{"formula": "monoclinic Cd2SbAs2Cl", "sg": "C2/c", "case": "temperature: 300", "xc": "PET-OMAD, anharmonic (SCPH), at 300 K, on a structure that the potential relaxed and DFT didn't", "SCPH atomic volume at room temperature using a machine learning interatomic potential [Å³/atom]": 27.57, "vibrational entropy at room temperature from SCPH with a machine-learning potential [J/(mol K)]": 256.2}
{"formula": "orthorhombic Y3Cu2Ga9", "sg": "Immm", "case": "temperature: 300", "xc": "PET-OMAD, anharmonic (SCPH), at 300 K, on a structure that the potential relaxed and DFT didn't", "SCPH atomic volume at room temperature using a machine learning interatomic potential [Å³/atom]": 17.69, "vibrational entropy at room temperature from SCPH with a machine-learning potential [J/(mol K)]": 521}
{"formula": "rhombohedral Sc2N", "sg": "R-3m", "case": "temperature: 300", "xc": "PET-OMAD, anharmonic (SCPH), at 300 K, on a structure that the potential relaxed and DFT didn't", "SCPH atomic volume at room temperature using a machine learning interatomic potential [Å³/atom]": 15.66, "vibrational entropy at room temperature from SCPH with a machine-learning potential [J/(mol K)]": 58.8}
{"formula": "Hf3AlN", "sg": "Cmcm", "case": "temperature: 300", "xc": "PET-OMAD, anharmonic (SCPH), at 300 K, on a structure that the potential relaxed and DFT didn't", "SCPH atomic volume at room temperature using a machine learning interatomic potential [Å³/atom]": 16.52, "vibrational entropy at room temperature from SCPH with a machine-learning potential [J/(mol K)]": 147.5}
{"formula": "orthorhombic Ca2Cu9Au", "sg": "Immm", "case": "temperature: 300", "xc": "PET-MAD, anharmonic (SCPH), at 300 K, on a structure that the potential relaxed and DFT didn't", "SCPH atomic volume at room temperature using a machine learning interatomic potential [Å³/atom]": 15.57, "vibrational entropy at room temperature from SCPH with a machine-learning potential [J/(mol K)]": 422}
{"formula": "Mg2CdI6", "sg": "P42/mnm", "case": "temperature: 300", "xc": "PET-OMAD, anharmonic (SCPH), at 300 K, on a structure that the potential relaxed and DFT didn't", "SCPH atomic volume at room temperature using a machine learning interatomic potential [Å³/atom]": 35.76, "vibrational entropy at room temperature from SCPH with a machine-learning potential [J/(mol K)]": 450.9}
{"formula": "B2 FeCo", "sg": "Pm-3m", "case": "temperature: 300", "experiment": "volume = 11.66 Å³/atom (diffraction)", "xc": "PET-OMat, anharmonic (SCPH), at 300 K, on a structure that the potential relaxed and DFT didn't", "SCPH atomic volume at room temperature using a machine learning interatomic potential [Å³/atom]": 11.59, "vibrational entropy at room temperature from SCPH with a machine-learning potential [J/(mol K)]": 54.8}
{"formula": "cubic Ti4Co7Si6", "sg": "Im-3m", "case": "temperature: 300", "xc": "PET-MAD, anharmonic (SCPH), at 300 K, on a structure that the potential relaxed and DFT didn't", "SCPH atomic volume at room temperature using a machine learning interatomic potential [Å³/atom]": 12.19, "vibrational entropy at room temperature from SCPH with a machine-learning potential [J/(mol K)]": 386}
{"formula": "rhombohedral molybdenum trioxide (MoO3)", "sg": "R3c", "case": "temperature: 300", "experiment": "MoO3 (Pnma): volume = 12.69 Å³/atom (diffraction); MoO3 (orthorhombic, Pnma): standard entropy = 77.7 J/(mol K) (298 K)", "xc": "PET-MAD, anharmonic (SCPH), at 300 K, on a structure that the potential relaxed and DFT didn't", "SCPH atomic volume at room temperature using a machine learning interatomic potential [Å³/atom]": 13.28, "vibrational entropy at room temperature from SCPH with a machine-learning potential [J/(mol K)]": 74.0}
{"formula": "tetragonal Cu4HfTe4", "sg": "I-42m", "case": "temperature: 300", "xc": "PET-OMAD, anharmonic (SCPH), at 300 K, on a structure that the potential relaxed and DFT didn't", "SCPH atomic volume at room temperature using a machine learning interatomic potential [Å³/atom]": 24.27, "vibrational entropy at room temperature from SCPH with a machine-learning potential [J/(mol K)]": 370.8}
{"formula": "InI3", "sg": "P-3", "case": "temperature: 300", "experiment": "InI3 (monoclinic, P21/c): standard entropy = 209 J/(mol K)", "xc": "PET-MAD, anharmonic (SCPH), at 300 K, on a structure that the potential relaxed and DFT didn't", "SCPH atomic volume at room temperature using a machine learning interatomic potential [Å³/atom]": 40.53, "vibrational entropy at room temperature from SCPH with a machine-learning potential [J/(mol K)]": 207.2}
{"formula": "TbCu2In", "sg": "Fm-3m", "case": "temperature: 300", "experiment": "volume = 18.10 Å³/atom (diffraction)", "xc": "PET-OMat, anharmonic (SCPH), at 300 K, on a structure that the potential relaxed and DFT didn't", "SCPH atomic volume at room temperature using a machine learning interatomic potential [Å³/atom]": 18.56, "vibrational entropy at room temperature from SCPH with a machine-learning potential [J/(mol K)]": 171.6}
{"formula": "tetragonal scandium nickel borocarbide (ScNi2B2C)", "sg": "I4/mmm", "case": "temperature: 300", "xc": "PET-MAD, anharmonic (SCPH), at 300 K, on a structure that the potential relaxed and DFT didn't", "SCPH atomic volume at room temperature using a machine learning interatomic potential [Å³/atom]": 10.11, "vibrational entropy at room temperature from SCPH with a machine-learning potential [J/(mol K)]": 104.4}
{"formula": "Zn24Be7SiTe32", "sg": "P-43m", "case": "temperature: 300", "xc": "PET-OMAD, anharmonic (SCPH), at 300 K, on a structure that the potential relaxed and DFT didn't", "SCPH atomic volume at room temperature using a machine learning interatomic potential [Å³/atom]": 26.94, "vibrational entropy at room temperature from SCPH with a machine-learning potential [J/(mol K)]": 2432}
{"formula": "orthorhombic Ti3GaN", "sg": "Cmcm", "case": "temperature: 300", "xc": "PET-OMAD, anharmonic (SCPH), at 300 K, on a structure that the potential relaxed and DFT didn't", "SCPH atomic volume at room temperature using a machine learning interatomic potential [Å³/atom]": 13.41, "vibrational entropy at room temperature from SCPH with a machine-learning potential [J/(mol K)]": 110.0}
{"formula": "monoclinic Ta2O2(Se2O5)(SeO3)2", "sg": "Pc", "case": "temperature: 300", "xc": "PET-MAD, anharmonic (SCPH), at 300 K, on a structure that the potential relaxed and DFT didn't", "SCPH atomic volume at room temperature using a machine learning interatomic potential [Å³/atom]": 14.50, "vibrational entropy at room temperature from SCPH with a machine-learning potential [J/(mol K)]": 416}